DFT results

DFT-r2SCAN gives NiRu₃Sc₄ (space group P4/mmm) a net magnetic moment of 0.00 μB per atom.
r2SCAN+U gives Ba2FeTeO6 (space group I4/mmm) a formation energy of -2.28 eV per atom.
DFT-r2SCAN gives Ag₂BaSn (space group R3̄m) a shear modulus of 20.9 GPa, a Young's modulus of 53.8 GPa, a Poisson ratio of 0.29, a density of 6.85 g/cm³, a hydrostatic bulk modulus of 40.1 GPa and a universal anisotropy index of 0.89.
DFT-r2SCAN predicts that H₆NO₄P (space group I4̄2d) (remark: has imaginary modes; without LO-TO splitting) has a highest zone-center phonon frequency of 3295 cm⁻¹.
DFT-PBEsol predicts that Mg2VO4 (space group Fd-3m) has a theoretical band gap of 0.00 eV.
r2SCAN+U gives CuFeO₈P₂ (space group P2₁/m) a formation energy of -1.92 eV per atom.
DFT-r2SCAN gives AlLaPdSi₂ (space group I4̄m2) a mean Bader charge (La) of 1.44 e, a mean Bader charge (Pd) of -0.94 e, a mean Bader charge (Al) of 1.76 e and a mean Bader charge (Si) of -1.13 e.
DFT-r2SCAN gives a neutral Ta vacancy (V(Ta)) in beta-NOTa (Ta-rich) a formation energy of 11.15 eV.
r2SCAN with HSE06 band edges gives H in an interstitial position (Hᵢ) in Li₂O₂Pd (space group Immm) (in the growth limit that most favours this defect) a formation energy with Fermi level at valence band top (charge +1) of 0.37 eV, a formation energy with Fermi level at valence band top (charge 0) of 2.35 eV and a formation energy with Fermi level at valence band top (charge -1) of 4.77 eV.
DFT-HSE06 predicts that F₇RuTm (space group P2₁/m) (remark: 4f levels left out) has a theoretical least direct gap of 2.63 eV.
DFT-r2SCAN predicts that amorphous Zr67Cu33 (remark: a learned potential made the glass) has a density of 7.03 g/cm³.
DFT-r2SCAN predicts that CGd₂GeO₇ (space group P1̄) has an electrons per atom (filled shells, Ge 4p) of 1.0, a band centre from the valence band top (filled shells, Ge 4p) of -4.14 eV, an electrons per atom (filled shells, C 2p) of 1.4, a band centre from the valence band top (filled shells, C 2p) of -6.01 eV, an electrons per atom (filled shells, O 2p) of 4.9 and a band centre from the valence band top (filled shells, O 2p) of -2.68 eV.
HSE03 predicts that a (110)-oriented surface of Au₈Ge (space group I4/mmm) (t_film = 6.2 Å) (remark: doubtful: it includes the strain energy of another functional's geometry) has a surface energy of 0.93 J/m².
DFT-r2SCAN gives BaLiN₃U (space group P2₁/m) an electron mass (along b) of 2.7 m_e, an electron mass (at 2° from [10−1]) of 16 m_e and an electron mass (at 2° from [101]) of 37 m_e.
DFT-r2SCAN predicts that Ca₃In₂Mg₂ (space group Immm) has a states at the Fermi level per eV per atom of its element (Ca 3d) of 0.40, a states at the Fermi level per eV per atom of its element (In 5s) of 0.023 and a states at the Fermi level per eV per atom of its element (In 5p) of 0.46.
r2SCAN+U predicts that CaMnO₄Se (space group C2) has a density of 3.81 g/cm³ and an energy above competing phases of 102 meV/atom.
r2SCAN+DMFT at 600 K with U = 5.7 eV and a fixed double counting, paramagnetic gives Hf6Nb2Mn11 (space group R-3m) (u: 5.7, double counting: fixed, bands: r2scan, kelvin: 600) a paramagnet's gap by DMFT of 0.0 eV, a paramagnet's largest lasting local moment along one axis by DMFT of 1.04 μB and a largest instantaneous local moment along one axis by DMFT of 2.31 μB.
DFT-r2SCAN predicts that AuTa₂ (space group P4₂/mnm) has a formation energy of -0.08 eV per atom.
SCAN predicts that Cu₃In₃Pd₂ (space group P6̄2m) (remark: doubtful: it includes the strain energy of another functional's geometry) has a formation energy of -0.18 eV per atom.
DFT-r2SCAN predicts that B₂CaCoRh (space group I4̄m2) has a quadrupole coupling size (B) of 1.16 MHz and a highest NQR line (B) of 0.580 MHz.
DFT-HSE06 predicts that a (001)-oriented surface of ordered In₁.₇₅Ga₀.₂₅O₃ (space group C2/c) (outermost layer In, subsurface In₂O₆, from the bulk band edges) has a surface ionization energy of 6.79 eV.
DFT-r2SCAN gives La2MgPd3Sn4 (space group P-4m2) a reflectance (450 nm) of 43 %, a reflectance (550 nm) of 48 %, a reflectance (633 nm) of 52 % and a reflectance (650 nm) of 52 %.
r2SCAN shifted to the HSE06 gap gives CsGaGeO₄ (space group P6₃) a refractive index at 589 nm (across c) of 1.69 and a refractive index at 589 nm (along c) of 1.67.
DFT-PBEsol predicts that θ-Al2O3 (space group C2/m) (at 3 GPa) has a volume of 9.3 Å³ per atom. In experiments on Al2O3 (C2/m) at ambient pressure, the volume is 9.37 Å³/atom (diffraction).
DFT-PBEsol gives Nb2Mo5W5 (space group P2/m) (1 + 1 superlattice) a bulk modulus of 282 GPa.
r2SCAN + spin-orbit coupling gives Ba₂HfS₄ (space group I4/mmm) (remark: The undoped crystal's own electrons and holes change the coefficient by 10 μV/K or more up to 10¹⁸ per cm³ at 900 K, and the second set's often at heavier doping and lower temperature too. Those values hang on the gap, and on giving electrons and holes the same relaxation time. r2SCAN usually makes a gap too narrow. HSE06 gives these bands a gap of 1.62 eV) a undoped carriers of each sign (600 K) of 2e+15 per cm³ and a undoped carriers of each sign (900 K) of 1.6e+17 per cm³.
DFT-r2SCAN gives La2RhSi2 (space group C2/m) a volume of 23.0 Å³ per atom.
DFT-r2SCAN gives Co₃Si₅Y₂ (space group C2/c) an elastic constant (C44) of 100 GPa, an elastic constant (C55) of 87.1 GPa, an elastic constant (C66) of 114 GPa, an elastic constant (C15) of 9.0 GPa, an elastic constant (C25) of 0.5 GPa and an elastic constant (C35) of 3.5 GPa.
r2SCAN+rVV10 with HSE06 band edges predicts that GeSe(100) on PbSe(111) has a valence offset (film less substrate) of -0.730 eV.
DFT-r2SCAN predicts that HfPt₄Ta (space group C2/m) has a field gradient Vzz (Hf) of -2.45 ×10²¹ V/m², a field gradient's asymmetry (Hf) of 0.08, a quadrupole coupling size (Hf) of 199 MHz, a highest NQR line (Hf) of 42.7 MHz and a field gradient Vzz (Ta) of 2.39 ×10²¹ V/m².
r2SCAN+rVV10 gives amorphous Al54Hf25La21 oxide (remark: a learned potential made the glass) a harmonic heat capacity (500 K) of 0.498 J/(g K) and a harmonic heat capacity (600 K) of 0.518 J/(g K).
DFT-r2SCAN gives GaIrPdTi (space group I4̄m2) an absorption of a small sphere in water (400 to 700 nm) of 8.6 μm²/μm³ and an absorption of a small sphere in water (700 to 1350 nm) of 3.3 μm²/μm³.